Calculated properties

crystal  space group  case  experiment  theory  remark  volume [Å³ per atom]
VAu2  Cmcm, #63  -  volume = 15.93 Å³/atom (diffraction)  MACE-MPA-0 (machine-learned potential)  -  17
Ti4TaCrB4  P3m1  -  -  HSE06 hybrid DFT  doubtful  14
CuGaMo2O8  C2/c, #15  -  -  r2SCAN meta-GGA  -  11
BaCo2Cl6  C2/c  -  -  r2SCAN+U+rVV10  -  27
C22H18  P-1, #2  -  volume = 8.83 Å³/atom (293 K, diffraction)  r2SCAN+rVV10  -  8
FeClO2  P2/c, #13  -  -  r2SCAN+U  -  13
RbCsO6  Cmmm, #65  -  -  MACE-MPA-0 (machine-learned potential)  doubtful: it relaxed to a cell whose proportions differ from the given one's by over 8%  21
SiC  P3m1, #156  uniaxial [1-100] strain of -2%  unstrained SiC (R3m): volume = 10.33 Å³/atom (diffraction)  HSE06 hybrid DFT  -  10
γ-Si3N4  Fd-3m  -  Si3N4 (P63/m): volume = 10.39 Å³/atom (150 K, diffraction)  DFT (PBEsol)  -  8
CuGaGeS4  I-4, #82  -  -  r2SCAN+rVV10  -  20
ScFe2SiC  Cmcm, #63  -  -  r2SCAN meta-GGA  -  12
α-KLuW2O8  -  -  volume = 12.85 Å³/atom (293 K, diffraction)  DFT-LDA  -  12
titanite-type CaSi2O5  -  geometry optimized with r2SCAN  volume = 10.00 Å³/atom (diffraction)  AFQMC  in a supercell of 16 atoms, carried to the infinite crystal by the RPA  10
MgCd2Se3  Cmc21  -  -  HSE06 hybrid DFT  -  28
Co6NiPt12  R-3, #148  -  -  r2SCAN meta-GGA  -  14
Ce3Nd4PmN8  R-3m, #166  -  -  r2SCAN meta-GGA  -  17
LaCe3Th2P6  C2/m  -  -  r2SCAN+rVV10  -  26
TiBr2  P-3m1  -  -  SCAN  -  27
SiSe2  Cmc21  -  SiSe2 (Ibam): volume = 28.28 Å³/atom (diffraction)  r2SCAN+rVV10  -  25
Cu2Zn  Cmmm, #65  -  -  r2SCAN meta-GGA  -  12
Sr2Pd2Ag  Immm, #71  -  -  r2SCAN meta-GGA  -  24
La6NiTe5  C2/m  -  -  r2SCAN+rVV10  -  33
Ca2SnS  R-3m, #166  -  -  r2SCAN+rVV10  -  27
CoNi3Pt  P21/m, #11  -  -  r2SCAN meta-GGA  -  12
GaAlTe2Se  Cm, #8  -  -  HISS  -  29
LaRh2Pt3  Cmmm  -  -  SevenNet-0 (machine-learned potential)  -  19
La2AuGe  Fm-3m  -  -  r2SCAN meta-GGA  -  27
Zn2Ga3AlIn2  Immm  -  -  OFR2  -  18
InAsS4  I-4, #82  -  -  TM  -  25
Y3Au  Pnma, #62  -  -  r2SCAN meta-GGA  -  29
Cs2O8IBr  I-4m2, #119  +1.5% equibiaxial strain in (001)  -  r2SCAN+D3(BJ)-ATM  -  21
chalcopyrite BeSiP2  -  -  -  optB86b-vdW  -  17